At the r2SCAN+U level, Ni2Cd3F12 (R3) shows an atomic volume of 13 Å^3/atom. In experiments on bulk Ge2SSe (alloy, Pnma), the band gap is 1.28 eV (optical absorption). At the HSE06@PBE level, a sheet of Ge2SSe (P21/m) (4 layers) shows a calculated bandgap energy of 1.6 eV. According to HSE06, NaBa2As (R-3m) has a formation energy per atom of -0.8 eV atom⁻¹. According to PET-OMAD-S (machine-learned potential), CsCl-type CaPd (Pm-3m) (remark: without LO-TO splitting) has a highest phonon wavenumber at q = 0 (without LO–TO splitting) of 163 cm^-1. According to PBE, Li2B2Se5 (Cmcm) has a net spin moment of 0.0 μ_B/atom. According to LDA, B2 ZrRu (Pm-3m) has a N(E) within ~0.2 eV of EF of 0.322 states/eV per atom and a ⟨vF⟩ of 6.670 10⁵ m/s. At the r2SCAN+rVV10 level, BSeBr (Pm) shows a calculated density of 3.57 g/cm^3, a decomposition energy (negative if stable) of 71 meV per atom and a cohesive energy of 3.78 eV atom⁻¹. According to PET-OMAD-S (machine-learned potential), pyrite-type OsS2 (Pa-3) has a speed of sound (longitudinal, polycrystalline) of 6.162 km s⁻¹, a polycrystalline shear wave velocity of 3.618 km s⁻¹ and a Debye temperature derived from elastic moduli of 488.3 K. At the PBE+D3(BJ) level, an ultrathin sheet of ZrS2 (two layers, parallel, S over S) shows a binding energy per unit area between the two layers of 0.269 J/m^2. At the r2SCAN level, KP8 (P1) shows a formation energy per atom of -0.2 eV atom⁻¹. According to r2SCAN+rVV10, TaSn2O2F5 (P-1) (no spin) has a calculated density of 5.20 g/cm^3 and a cohesive energy of 5.27 eV atom⁻¹. At the RPBE+D3 level, Si substituting for P (next to 3 Al and 1 Ga) in Ga2AlP2As (P3m1) (1 in 8) (remark: doubtful) shows a total spin moment ms of the cell of 0.208 μB and a maximum local spin moment of 0.023 μB.